Computed values

According to PBEsol+DMFT, lanthanum copper oxide (La4CuO7) (C2/m, No. 12) (-1.6% axial strain in the [100] direction) has an electronic heat capacity coefficient γ of 2.44 mJ/(mol K²).
According to PBEsol+DMFT, ordered Ta2.5Nb0.5Si (P-4m2, No. 115) has an electronic heat capacity coefficient γ of 11.872 mJ/(mol K²).
According to PBEsol+DMFT, a thin (0001)-oriented layer of ruthenium iridium oxide (Ru2IrO6) (thickness ≈ 8 Å, indexed as {111} in the underlying cubic cell, S substituted for the outermost O) has an electronic heat capacity coefficient γ of 23.103 mJ/(mol K²).
At the PBEsol+DMFT level, V2W intermetallic (P-3m1, No. 164) shows an electronic heat capacity coefficient γ of 12.396 mJ/(mol K²).
According to PBEsol+DMFT, Ni4Cu5 intermetallic (I4/mmm, No. 139) has an electronic heat capacity coefficient γ of 35.100 mJ/(mol K²).
At the PBEsol+DMFT level, iron platinum silicide (Fe3PtSi4) (R3, No. 146) shows an electronic heat capacity coefficient γ of 38.936 mJ/(mol K²).
According to PBEsol+DMFT, CoW intermetallic (Pm-3m, No. 221) (at the lattice parameters of CoFe) has an electronic heat capacity coefficient γ of 8.750 mJ/(mol K²).
At the PBEsol+DMFT level, cobalt bismuth oxide (Co3BiO8) (R-3m, No. 166) (at 20 GPa) shows an electronic heat capacity coefficient γ of 146.9 mJ/(mol K²).
According to PBEsol+DMFT, vanadium iron silicide (VFe2Si) (Fm-3m, No. 225) (at 7.5 GPa) has an electronic heat capacity coefficient γ of 20.612 mJ/(mol K²).
At the PBEsol+DMFT level, layered perovskite Sr2MoO4 (I4/mmm) shows an electronic heat capacity coefficient γ of 11.907 mJ/(mol K²). When it is measured, the Sommerfeld coefficient is 11.97 mJ/(mol K²) (below 10 K, by heat-pulse calorimetry, on a polycrystal).
At the PBEsol+DMFT level, CoWP2 (P63/mmc) shows an electronic heat capacity coefficient γ of 5.852 mJ/(mol K²).
At the PBEsol+DMFT level, PSeV (Immm, No. 71) ((001) biaxial strain, ε = +2.25%) shows an electronic heat capacity coefficient γ of 15.567 mJ/(mol K²).
According to PBEsol+DMFT, an ordered Ta0.5Nb0.5C(101) slab (I41/amd, No. 141) (4.0-Å-thick slab) has an electronic heat capacity coefficient γ of 1.968 mJ/(mol K²).
According to PBEsol+DMFT, Hf4ZrRh intermetallic (P4/mmm, No. 123) (-1% axial strain in the [001] direction) has an electronic heat capacity coefficient γ of 14.442 mJ/(mol K²).
At the PBEsol+DMFT level, cobalt antimonide (Co2Sb3) (R-3c, No. 167) (at the lattice parameters of Mo2Sb3) shows an electronic heat capacity coefficient γ of 14.130 mJ/(mol K²).
According to PBEsol+DMFT, C6CrNb2TaV2 (C2, No. 5) (remark: not the ground state) has an electronic heat capacity coefficient γ of 24.79 mJ/(mol K²).
At the PBEsol+DMFT level, CoPt2Ni8 intermetallic (C2/m, No. 12) ((010) biaxial strain, ε = -0.5%) shows an electronic heat capacity coefficient γ of 208.1 mJ/(mol K²).
According to PBEsol+DMFT, ZrSc3Co8Al4 intermetallic (Pm-3m, No. 221) has an electronic heat capacity coefficient γ of 52.00 mJ/(mol K²).
According to PBEsol+DMFT, a thin (110)-oriented layer of MgCo3Al2 intermetallic (slab thickness of about 8 Å) has an electronic heat capacity coefficient γ of 41.370 mJ/(mol K²).
According to PBEsol+DMFT, Co5Pt2 intermetallic (C2/m, No. 12) has an electronic heat capacity coefficient γ of 132.86 mJ/(mol K²).
At the PBEsol+DMFT level, barium vanadium manganese phosphide (BaVMnP2) (I-4m2, No. 119) (-2.25% equibiaxial strain in (001), other strain components zero) shows an electronic heat capacity coefficient γ of 25.665 mJ/(mol K²).
At the PBEsol+DMFT level, the (11-20) surface of tantalum vanadium nitride (Ta3VN4) (P-6m2, No. 187) (7.2-Å-thick slab) shows an electronic heat capacity coefficient γ of 19.104 mJ/(mol K²).
According to PBEsol+DMFT, TaW3Nb2 intermetallic (Cmm2, No. 35) (at the lattice parameters of TaW3Mo2) has an electronic heat capacity coefficient γ of 9.498 mJ/(mol K²).
At the PBEsol+DMFT level, C5Mo2Si2Ti (P3m1, No. 156) shows an electronic heat capacity coefficient γ of 9.91 mJ/(mol K²).
At the PBEsol+DMFT level, Ta4Mo intermetallic (R-3m, No. 166) shows an electronic heat capacity coefficient γ of 14.415 mJ/(mol K²).
At the PBEsol+DMFT level, praseodymium rhodium silicide (PrRh2Si2) (I4/mmm, No. 139) shows an electronic heat capacity coefficient γ of 5.640 mJ/(mol K²). In the lab, it shows a Sommerfeld coefficient of 18 mJ/(mol K²) (roughly, in the antiferromagnetic state, by relaxation calorimetry, on a single crystal).
At the PBEsol+DMFT level, the (10-10) surface of scandium nickel antimonide (ScNi2Sb) (P63/mmc, No. 194) (10.9-Å-thick slab) shows an electronic heat capacity coefficient γ of 7.812 mJ/(mol K²).
According to PBEsol+DMFT, VRuIrSi3 (Pmm2) (remark: doubtful: differences from other cells or methods may come from unequal k-meshes, smearings or other settings) has an electronic heat capacity coefficient γ of 9.942 mJ/(mol K²).
According to PBEsol+DMFT, palladium silver copper oxide (PdAgCuO4) (Imma, No. 74) has an electronic heat capacity coefficient γ of 18.543 mJ/(mol K²).
At the PBEsol+DMFT level, cobalt gallium boride (Co21Ga2B6) (Fm-3m, No. 225) shows an electronic heat capacity coefficient γ of 219.94 mJ/(mol K²).
According to PBEsol+DMFT, Mo2Co3Si4 (Imm2) has an electronic heat capacity coefficient γ of 22.365 mJ/(mol K²).
According to PBEsol+DMFT, Ti2Ag intermetallic (I4/mmm, No. 139) (-2% axial strain in the [100] direction) has an electronic heat capacity coefficient γ of 6.120 mJ/(mol K²).